Simulation summary

ilmenite-type MgSnO3 (R-3)
functional: GGA-PBEsol
mean linear thermal expansion coefficient at 300 K: 7.627 10⁻⁶/K
mean Grüneisen parameter at 300 K: 1.241
heat capacity at constant pressure at 300 K: 95.40 J/(mol K)
entropy at 298.15 K: 83.55 J/(mol K)

antifluorite Na2S (Fm-3m)
functional: GGA-PBE
mean linear thermal expansion coefficient at 300 K: 26.64 10⁻⁶/K
mean Grüneisen parameter at 300 K: 1.359
heat capacity at constant pressure at 300 K: 73.05 J/(mol K)
entropy at 298.15 K: 97.47 J/(mol K)
experiment: heat capacity = 82.8 J/(mol K) (298 K), standard entropy = 96 J/(mol K)

W
functional: GGA-PBEsol
mean linear thermal expansion coefficient at 300 K: 4.390 10⁻⁶/K
mean Grüneisen parameter at 300 K: 1.694
heat capacity at constant pressure at 300 K: 24.21 J/(mol K)
entropy at 298.15 K: 32.98 J/(mol K)
experiment: linear thermal expansion coefficient = 4.5 10⁻⁶/K (298 K, CRC Handbook value), Grüneisen parameter = 1.62 (bcc, 298 K, from expansion, compressibility and heat capacity), heat capacity = 24.3 J/(mol K) (298.15 K, evaluated compilation), standard entropy = 32.6 J/(mol K) (298.15 K, evaluated compilation)

rock salt PbTe (Fm-3m)
functional: LDA
mean linear thermal expansion coefficient at 300 K: 16.29 10⁻⁶/K
mean Grüneisen parameter at 300 K: 1.909
heat capacity at constant pressure at 300 K: 50.70 J/(mol K)
entropy at 298.15 K: 106.48 J/(mol K)
experiment: linear thermal expansion coefficient = 19.8 10⁻⁶/K (cubic, 300 K), Grüneisen parameter = 2 (approximate value), heat capacity = 50.5 J/(mol K) (298 K), standard entropy = 110 J/(mol K) (altaite, 298.15 K)

Cu, at 4.5 GPa
functional: GGA-PBEsol
mean linear thermal expansion coefficient at 300 K: 12.26 10⁻⁶/K
mean Grüneisen parameter at 300 K: 1.954
heat capacity at constant pressure at 300 K: 23.99 J/(mol K)
entropy at 298.15 K: 30.24 J/(mol K)
experiment: Cu (Fm-3m) at ambient pressure: linear thermal expansion coefficient = 17 10⁻⁶/K (mean value), Grüneisen parameter = 1.94 (from cV/beta extrapolated to 0 K); Cu (fcc, Fm-3m) at ambient pressure: heat capacity = 24.8 J/(mol K) (293 K); Cu (native copper, Fm-3m) at ambient pressure: standard entropy = 33.15 J/(mol K) (298 K)

BiAg4Mg4Sb3 (P-43m)
functional: GGA-PBEsol
mean linear thermal expansion coefficient at 300 K: 16.36 10⁻⁶/K
mean Grüneisen parameter at 300 K: 1.839
heat capacity at constant pressure at 300 K: 298.1 J/(mol K)
entropy at 298.15 K: 484.9 J/(mol K)

Ru2TiLu (Fm-3m)
functional: GGA-PBEsol
mean linear thermal expansion coefficient at 300 K: 8.430 10⁻⁶/K
mean Grüneisen parameter at 300 K: 1.841
heat capacity at constant pressure at 300 K: 97.12 J/(mol K)
entropy at 298.15 K: 132.52 J/(mol K)

Al (I4/mmm)
functional: GGA-PBEsol
mean linear thermal expansion coefficient at 300 K: 19.45 10⁻⁶/K
mean Grüneisen parameter at 300 K: 2.029
heat capacity at constant pressure at 300 K: 23.85 J/(mol K)
entropy at 298.15 K: 26.88 J/(mol K)
experiment: Al (Fm-3m): Grüneisen parameter = 2.13 (at normal volume (V/V0 = 1)), heat capacity = 24.4 J/(mol K) (293 K), standard entropy = 28.3 J/(mol K) (298.15 K); Al (fcc, Fm-3m): linear thermal expansion coefficient = 24 10⁻⁶/K

fluorite-type Ga2Au
functional: GGA-PBEsol
mean linear thermal expansion coefficient at 300 K: 15.14 10⁻⁶/K
mean Grüneisen parameter at 300 K: 1.885
heat capacity at constant pressure at 300 K: 75.00 J/(mol K)
entropy at 298.15 K: 125.46 J/(mol K)

AlSc3N4 (I4/mmm)
functional: GGA-PBEsol
mean linear thermal expansion coefficient at 300 K: 11.36 10⁻⁶/K
thermal expansion coefficient across the c axis at 300 K: 14.65 10⁻⁶/K
thermal expansion coefficient along the c axis at 300 K: 4.785 10⁻⁶/K
mean Grüneisen parameter at 300 K: 2.539
heat capacity at constant pressure at 300 K: 153.68 J/(mol K)
entropy at 298.15 K: 125.84 J/(mol K)

rock salt ScN (Fm-3m)
functional: GGA-PBE
mean linear thermal expansion coefficient at 300 K: 8.509 10⁻⁶/K
mean Grüneisen parameter at 300 K: 1.844
heat capacity at constant pressure at 300 K: 38.80 J/(mol K)
entropy at 298.15 K: 31.18 J/(mol K)
experiment: linear thermal expansion coefficient = 8.4 10⁻⁶/K (face-centred cubic, 293 to 1343 K), heat capacity = 37.1 J/(mol K) (298.15 K), standard entropy = 29.7 J/(mol K) (cubic, 298 K)

zinc blende BP (F-43m)
functional: GGA-PBE
mean linear thermal expansion coefficient at 300 K: 3.113 10⁻⁶/K
mean Grüneisen parameter at 300 K: 0.723
heat capacity at constant pressure at 300 K: 29.68 J/(mol K)
entropy at 298.15 K: 20.04 J/(mol K)
experiment: linear thermal expansion coefficient = 3.6 10⁻⁶/K (300 K), heat capacity = 29.6 J/(mol K) (cubic), standard entropy = 6.4 cal/(mol K) (cubic, 298 K)

InAs
functional: GGA-PBEsol
mean linear thermal expansion coefficient at 300 K: 5.031 10⁻⁶/K
mean Grüneisen parameter at 300 K: 0.602
heat capacity at constant pressure at 300 K: 47.70 J/(mol K)
entropy at 298.15 K: 78.30 J/(mol K)
experiment: linear thermal expansion coefficient = 4.52 10⁻⁶/K (300 K), Grüneisen parameter = 0.54 (298 K), heat capacity = 47.78 J/(mol K) (cubic), standard entropy = 75.7 J/(mol K) (single crystal, 298 K)

CsRbF2 (P4/mmm)
functional: GGA-PBEsol
mean linear thermal expansion coefficient at 300 K: 36.83 10⁻⁶/K
mean Grüneisen parameter at 300 K: 1.835
heat capacity at constant pressure at 300 K: 102.72 J/(mol K)
entropy at 298.15 K: 177.12 J/(mol K)

α2-AlTi3, at 4.5 GPa
functional: GGA-PBEsol
remark: doubtful: the result may have an error that comes from the set-up or the analysis
mean linear thermal expansion coefficient at 300 K: 6.806 10⁻⁶/K
thermal expansion coefficient across the c axis at 300 K: 6.806 10⁻⁶/K
thermal expansion coefficient along the c axis at 300 K: 6.807 10⁻⁶/K
mean Grüneisen parameter at 300 K: 1.191
heat capacity at constant pressure at 300 K: 89.48 J/(mol K)
entropy at 298.15 K: 95.72 J/(mol K)
experiment: AlTi3 (D0_19, P63/mmc) at ambient pressure: linear thermal expansion coefficient = 12 10⁻⁶/K; AlTi3 (P63/mmc) at ambient pressure: linear thermal expansion coefficient = 12 10⁻⁶/K (296 to 1273 K)